With DFT (r2SCAN), we obtain for Ti4Mo2ZnGe in R3m a volume of 15.6 Å³/atom.
With DFT (PBEsol), we obtain for TiVC2 in No. 123 a volume of 9.3 Å³/atom.
With DFT (PBE), we obtain for zinc-blende InP a volume of 26.4 Å³/atom. Experiment gives InP (F-43m) a volume of 25.27 Å³/atom (diffraction).
Calculations on TiWC in No. 156 with MACE-MPA-0 (machine-learned potential) yield a volume of 12.4 Å³/atom.
With r²SCAN+rVV10, we obtain for PbTmBiS4 in No. 62 a volume of 24.6 Å³/atom.
Calculations on rock-salt BaS in No. 225 with PET-OMat-S+D3(BJ) (machine-learned potential) yield a volume of 32.6 Å³/atom. In experiments on it, the volume is 32.58 Å³/atom (diffraction).
With MACE-MPA-0 (machine-learned potential), we obtain for ZrTaSi2 in P4/mmm a volume of 17.9 Å³/atom.
With DFT (r2SCAN), we obtain for LaCd3Bi3 in No. 194 a volume of 34.0 Å³/atom.
With r²SCAN+U, we obtain for MnBrCl in No. 31 a volume of 24.9 Å³/atom.
Calculations on TiW3 in Immm with DFT (r2SCAN) yield a volume of 15.8 Å³/atom.
With DFT (PBE), we obtain for L10 NiPt in No. 123 a volume of 13.4 Å³/atom.
Calculations on Sr2Ir5B4 in No. 69 with DFT (r2SCAN) yield a volume of 14.4 Å³/atom.
With DFT (PBE), we obtain for K3BAs2 in C2/c a volume of 32.0 Å³/atom.
With DFT (r2SCAN), we obtain for YMgSn in Pnma a volume of 25.4 Å³/atom.
With DFT (r2SCAN), we obtain for Ni3Sn2Te2 in R-3m a volume of 19.3 Å³/atom.
Calculations on TaPtIn in No. 216 with DFT (r2SCAN) yield a volume of 20.1 Å³/atom.